When Ca3Zn3BiP2H3 (R3, no. 146) is calculated with r²SCAN+SOC, the computed band gap is 1.2 eV. When Nb4SnC2Sb (P-6m2) is calculated with DFT-r2SCAN, the computed band gap is 0.0 eV. We ran DFT-HSE06 on Hg2Zn5S5Se2 (R3m, no. 160) (+0.8% biaxial strain in the (0001) plane) and found that its computed band gap is 1.7 eV. When KBaSbS4 (P21/m, no. 11) is calculated with DFT-HSE06, the computed band gap is 2.9 eV. When cubic gallium arsenide is calculated with HSE06+D3, the computed band gap is 1.6 eV. Experimentally, it has a band gap of 1.35 eV (ZnS type, 298 K). We ran HISS+SOC on NaTe (Pbam) and found that its computed band gap is 1.0 eV. When AlB2N3 (I-4m2) (at 6 GPa) is calculated with PBE0-1/3, the computed band gap is 6.1 eV. We ran rSCAN on K4ZnP2 (R-3m, no. 166) and found that its computed band gap is 1.3 eV. When Ge2TeS2Se (Cm, no. 8) is calculated with HSE06+D3(BJ), the computed band gap is 1.6 eV. We ran DFT-r2SCAN on Pt2Al (I4/mmm) and found that its computed band gap is 0.0 eV. We ran DFT-HSE06 on CsLaTe2 (R-3m, no. 166) and found that its computed band gap is 2.2 eV. When C5H5ClIAs (P21/m, no. 11) is calculated with DD-r²SCANH, the computed band gap is 4.5 eV. When NOBr (nitrosyl bromide) (P21/c, no. 14) is calculated with DFT-HSE06, the computed band gap is 2.2 eV. We ran r²SCAN+rVV10 on AlSbSe4 (C2/m, no. 12) and found that its computed band gap is 0.0 eV. We ran evGW0@PBEsol on MgZn3S4 (P-43m, no. 215) and found that its computed band gap is 3.7 eV. As measured, Zn0.75Mg0.25S (alloy, P63mc) has a band gap of 3.95 eV (film, 300 K, optical transmission). When NpSb2 (neptunium diantimonide) (P4/nmm, no. 129) is calculated with LDA+SOC (remark: not the ground state), the computed band gap is 0.0 eV. When the (10-10) surface plane of Sc4AgZn2Al (R-3m, no. 166) (6.8 Å film) is calculated with DFT-HSE06, the computed band gap is 0.0 eV. We ran DFT-HSE06 on HgO2 (mercury peroxide) (Pbca, no. 61) and found that its computed band gap is 1.8 eV. We ran DFT-HSE06 on Na2VO(P2O7) (P4bm, no. 100) and found that its computed band gap is 4.4 eV. When Ti3SnO8 (P2) is calculated with GW (G0W0 from r²SCAN), the computed band gap is 4.2 eV. When Cs3NaNp3S8 (R-3m, no. 166) is calculated with DFT-HSE06, the computed band gap is 2.2 eV. We ran DFT-HSE06 on Y2O2Te (yttrium oxytelluride) (P63/mmc, no. 194) and found that its computed band gap is 1.5 eV. When beta-yttrium fluoride is calculated with DD-RSH-CAM with spin-orbit coupling, the computed band gap is 13.6 eV. We ran DFT-PBEsol on ZrCrGe (P-62m) and found that its computed band gap is 0.0 eV. When PbHfO3 (lead hafnate) (R3m, no. 160) (at 5 GPa) is calculated with MS-B86bl, the computed band gap is 3.1 eV. As measured, PbHfO3 (perovskite, Pbam) at ambient pressure has a band gap of 3.4 eV (optical measurement). When C10H12O3 (P21) is calculated with DFT-HSE06, the computed band gap is 5.1 eV. When VF5 (vanadium pentafluoride) (Pnma, no. 62) is calculated with DFT-HSE06, the computed band gap is 4.8 eV. When KNpO3 (Pnma, no. 62) is calculated with DFT-HSE06, the computed band gap is 2.7 eV. We ran DFT-HSE06 on La4ReBr5 (C2/m) and found that its computed band gap is 0.0 eV. We ran DFT-r2SCAN on SrPa4O10 (I4/mmm, no. 139) and found that its computed band gap is 0.0 eV. We ran DFT-HSE06 on C8H7N3O (P21/c, no. 14) and found that its computed band gap is 4.2 eV. We ran DFT-PBEsol on the (110) surface plane of Ta2Pd3 (I4/mmm, no. 139) (7.9 Å film) and found that its computed band gap is 0.0 eV.